AlPd<sub>9</sub>Nb<sub>2</sub> (P4/mmm) was studied in r²SCAN, where its spin polarization ratio at the Fermi level equals 39 %.
Within r²SCAN with HSE06 band edges, Be on B's site in Li4CaB10O16(OH)4 (Pnc2) (site 4c at 0.18 0.23 0.75, in the growth that favours it most) is found to have a formation energy (charge -1, Fermi level at VBM) of 3.83 eV.
Within DFT-LDA, Ag<sub>3</sub>Au (Pmm2) is found to have a density of states within about 0.2 eV of the Fermi energy of 0.248 states/eV per atom and a mean Fermi velocity ⟨v<sub>F</sub>⟩ of 11.45 10⁵ m/s.
Within r²SCAN+rVV10, KCs<sub>2</sub>As (P6<sub>3</sub>/mmc) is found to have a density of states effective mass for electrons of 0.21 m_0, an effective density of states at the conduction band edge at 300 K of 2.4e+18 cm^-3, an energy separation to the next conduction band of 1.50 eV, an effective hole mass of 2.1 m_0, a valence-band density-of-states effective mass of 4.1 m_0 and an effective density of states in the valence band at 300 K of 2.1e+20 cm^-3.
Within r²SCAN, K3Ag (Fm-3m) is found to have an average Bader volume per K atom of 32.0 Å3 and an average Bader volume per Ag atom of 81.6 Å3.
Within r²SCAN, Rh<sub>2</sub>MnSe<sub>4</sub> (Fd-3m) is found to have a B<sub>0</sub> of 87 GPa.
PtHf4N3 (P63/mmc) (no spin) was studied in r²SCAN, where its cell volume per atom equals 13.4 Å³/atom.
the interface between Co(0001) and HfSiO<sub>4</sub>(100) was studied in r²SCAN+rVV10, where its interface spacing equals 1.84 Å.
Within r²SCAN+rVV10, 3R-tungsten disulfide is found to have an elastic stiffness C11 of 257 GPa, an elastic stiffness C12 of 60.2 GPa, an elastic stiffness C13 of 12.7 GPa, an elastic stiffness C33 of 45.1 GPa, an elastic stiffness C44 of 15.4 GPa and an elastic stiffness C14 of 3.7 GPa.
Within vdW-DF-cx, MoMg<sub>3</sub>O<sub>6</sub> (R-3) is found to have a cell volume per atom of 10.9 Å³/atom.
BaSeBr (Immm) was studied in PET-OMAD-S (machine-learned potential), where its B<sub>0</sub> equals 23 GPa.
Within r²SCAN, OsThSi<sub>3</sub> (I4mm) is found to have a Th 6d partial density of states at the Fermi level per eV per Th atom of 0.22, a Th 5f partial density of states at the Fermi level per eV per Th atom of 0.24, an Os 5d partial density of states at the Fermi level per eV per Os atom of 0.35 and a Si 3p partial density of states at the Fermi level per eV per Si atom of 0.15.
Bi<sub>4</sub>Ca (C2/c) was studied in r²SCAN+rVV10, where its Ca 3d partial density of states at the Fermi level per eV per Ca atom equals 0.19, its Bi 6s partial density of states at the Fermi level per eV per Bi atom equals 0.033 and its Bi 6p partial density of states at the Fermi level per eV per Bi atom equals 0.38.
Within r²SCAN+rVV10 with HSE06 band edges, LaNbO<sub>4</sub>(010) (C2/c) grown on Bi<sub>2</sub>S<sub>3</sub>(100) (Pnma) is found to have a band offset VBM(LaNbO<sub>4</sub>) − VBM(Bi<sub>2</sub>S<sub>3</sub>) of -1.90 eV.
Within r²SCAN+rVV10, C<sub>24</sub>H<sub>20</sub>Mn<sub>3</sub>N<sub>10</sub>O<sub>10</sub> (P-1) is found to have an effective density of states in the valence band at 300 K of 6.9e+20 cm^-3, an energy separation to the next valence band of the same spin of 0.00 eV and an energy separation between the spin-up and spin-down valence-band maxima of 0.12 eV.
Within r²SCAN+rVV10, C<sub>8</sub>H<sub>12</sub>BGaIN<sub>4</sub>S<sub>2</sub> (C2/m) is found to have a m<sub>e</sub>* of 1.10 m_0.
Rb2InP2S7 (C2/m) was studied in r²SCAN+rVV10, where its average Bader volume per Rb atom equals 28.1 Å3, its average Bader volume per In atom equals 15.2 Å3, its average Bader volume per P atom equals 10.6 Å3 and its average Bader volume per S atom equals 32.1 Å3.
Within r²SCAN, CaY2GaN (P4/mmm) is found to have an ω<sub>p</sub> of 0.96 eV, a Fermi-surface rms average of v<sub>F</sub> of 3.72 ×10⁵ m/s, a product of resistivity and mean free path of 212 ×10⁻¹⁶ Ω m², a minimum unscreened plasma frequency of 0.89 eV, a Drude plasma energy (maximum over directions) of 1.10 eV and a product of bulk resistivity and mean free path (ρ<sub>0λ</sub>) along the optimal axis of 174 ×10⁻¹⁶ Ω m².
Within r²SCAN, YYbS<sub>3</sub> (Cmcm) is found to have an energy above the convex hull of 43 meV/atom, a cohesive energy of the solid of 5.21 eV per atom, a ρ<sub>calc</sub> of 5.34 g/cm³ and an E<sub>form</sub> (SOC) of -2.224 eV per atom.
BeZnSe<sub>2</sub> (P-4m2) was studied in r²SCAN, where its cell volume per atom equals 19.9 Å³/atom.
CrAsS<sub>3</sub> (Pnma) was studied in r²SCAN+rVV10, where its average Bader volume per Cr atom equals 9.5 Å3, its average Bader volume per As atom equals 18.5 Å3 and its average Bader volume per S atom equals 23.1 Å3.
Ba<sub>2</sub>In<sub>2</sub>O<sub>5</sub>(100) (Ima2) with a GeO<sub>2</sub>(110) (P4<sub>2</sub>/mnm) overlayer was studied in r²SCAN+rVV10, where its shortest distance across the interface equals 1.79 Å.
Within r²SCAN+U, Pd<sub>2</sub>NiF<sub>9</sub> (P321) is found to have a fully spin-polarised energy range at the top of the valence band of 1.32 eV and an energy separation between the spin-up and spin-down conduction band minima of 0.22 eV.
Experiment gives unstrained CS2 (Cmce) a density of 1.554 g/cm³. carbon disulfide (P4<sub>2</sub>/mnm) (+0.75% (001) biaxial strain) was studied in HSE06+D3, where its unit-cell parameter a equals 5.481 Å, its length of lattice vector c equals 6.232 Å, its ρ<sub>calc</sub> equals 1.351 g/cm³, its avg. NN distance r<sub>NN</sub> equals 1.542 Å, its distance from carbon to the closest atom in its first coordination shell equals 1.542 Å and its longest center-to-vertex distance in the C coordination polyhedron equals 1.542 Å.
Within r²SCAN, LaVO2(IO3)4·H2O (P21) is found to have a hydrogen 1s occupation number per atom of 0.4, a centre of gravity of the occupied H 1s states with respect to the top of the valence band of -6.85 eV, an iodine 5p occupation number per atom of 2.2, a centre of gravity of the occupied I 5p states with respect to the top of the valence band of -4.89 eV, an oxygen 2p occupation number per atom of 4.9 and a centre of gravity of the occupied O 2p states with respect to the top of the valence band of -2.15 eV.
Within r²SCAN+U, Rb2MnF6 (P63mc) is found to have a B<sub>0</sub> of 26 GPa.
In the lab, V6Li2O13 (C2/m) shows a volume of 11.09 Å³/atom (293 K, diffraction). V<sub>6</sub>Li<sub>2</sub>O<sub>13</sub> (C2/m) was studied in r²SCAN, where its cell volume per atom equals 11.0 Å³/atom.
Within rVV10, NbTaS<sub>4</sub> (P-3m1) (2/2 superlattice) is found to have a density of states within about 0.4 eV of the Fermi energy of 0.523 states/eV per atom.
Within r²SCAN, Ir<sub>2</sub>Sc<sub>7</sub>Te<sub>2</sub> (Imm2) is found to have a R(450 nm) of 37 %, a R(550 nm) of 39 %, a R(633 nm) of 43 % and a R(650 nm) of 43 %.
Sr3CaNi2W2O12 (P1) was studied in r²SCAN+U, where its effective mass of holes in a direction inclined at 22° to [1−1−1] equals 3.1 m_0, its effective mass of holes in a direction inclined at 22° to [1−11] equals 4.7 m_0 and its effective mass of holes in a direction inclined at 4° to [110] equals 10 m_0.
MgMn<sub>2</sub>P<sub>2</sub>O<sub>8</sub>F<sub>2</sub> (P-1) was studied in r²SCAN+U, where its AFM–PM transition temperature T<sub>N</sub> equals 30 K, its magnetic transition temperature (MFA) equals 70 K and its Weiss temperature equals -39 K.
IrRh<sub>2</sub>Fe (Cmmm) was studied in r²SCAN, where its principal component of the electric field gradient at the iron site equals -0.71 ×10²¹ V/m² and its principal component of the electric field gradient at the rhodium site equals 2.07 ×10²¹ V/m².